First-principles data

formula & symmetry & method & remark & result & lab value \\
\hline
monoclinic AlB12C2 & #8 & r2SCAN & may be too low, without LO-TO splitting & highest phonon frequency 1194 cm-1 & - \\
hexagonal chromium disilicide & - & r2SCAN & - & highest phonon frequency 528 cm-1; highest longitudinal phonon frequency at gamma 512 cm-1; mean phonon frequency 334 cm-1; Debye temperature of the mean phonon frequency 641 K; widest phonon gap 0 cm-1; zero point energy 62.1 meV/atom & Debye temperature = 793 K (single crystal, from elastic constants, from the single-crystal elastic constants of Nakamura) \\